We ran DFT-PBEsol on B2 AlCo and found that its bulk modulus is 195 GPa. Measurements on it find a bulk modulus of 162 GPa (CsCl type).
When V6GaAl5 in Immm is calculated with DFT (r2SCAN), the bulk modulus is 113 GPa.
When Ge2H4Ni3O9 in P31m is calculated with r²SCAN+U+rVV10, the bulk modulus is 69 GPa.
We ran DFT-PBEsol on IrTaTi2 in P4_2/mmc and found that its bulk modulus is 209 GPa.
When γ-AlTi is calculated with DFT (r2SCAN), the bulk modulus is 115 GPa. Experiment gives AlTi (γ, P4/mmm) a bulk modulus of 110 GPa (298 K).
When AlGe5Mn6Sc in P-6m2 is calculated with DFT (r2SCAN), the bulk modulus is 101 GPa.
We ran r²SCAN+U on CaCu3Fe2O12Sb2 in Pn-3 and found that its bulk modulus is 203 GPa.
We ran DFT (r2SCAN) on AsCuMg in Pnma and found that its bulk modulus is 87 GPa.
We ran DFT (r2SCAN) on MnFePt6 in P4/mmm and found that its bulk modulus is 237 GPa.
When Au3InSc4 in R-3m is calculated with PET-MAD-S 1.6 (machine-learned potential), the bulk modulus is 96 GPa.
When BO4Ta in I4_1/amd is calculated with PET-OMAD-S (machine-learned potential), the bulk modulus is 280 GPa.
We ran DFT (r2SCAN) on B6K2OSi2 in R-3m and found that its bulk modulus is 112 GPa.
We ran DFT (r2SCAN) on Ta2NbPd in P4/mmm and found that its bulk modulus is 204 GPa.
When calcite-type BInO3 is calculated with DFT (r2SCAN), the bulk modulus is 174 GPa. When it is measured, the bulk modulus is 158 GPa (synchrotron powder XRD in a diamond anvil cell at room temperature).
We ran PET-OMAD-S (machine-learned potential) on Ir3Si in I4/mcm and found that its bulk modulus is 305 GPa.
We ran r²SCAN+rVV10 on CdSTe4Zn4 in Imm2 and found that its bulk modulus is 54 GPa.
We ran DFT (r2SCAN) on GeP4 in P2_1/c and found that its bulk modulus is 42 GPa.
When N6Nb3Zr in P2_1/m is calculated with DFT (r2SCAN), the bulk modulus is 270 GPa.
We ran r²SCAN+rVV10 on Ag2ZnBr4 in I-42m and found that its bulk modulus is 17 GPa.
We ran OFR2 on alpha-BeH2 in Ibam and found that its bulk modulus is 27 GPa.
When BaSr14Ca in P4/mmm is calculated with DFT (r2SCAN), the bulk modulus is 10 GPa.
When EuPd2 in Fd-3m is calculated with DFT (r2SCAN), the bulk modulus is 103 GPa.
We ran DFT (r2SCAN) on Al3Hf2Ru in P6_3/mmc and found that its bulk modulus is 155 GPa.
When Cu3S2Tl in C2/m is calculated with DFT (r2SCAN), the bulk modulus is 50 GPa.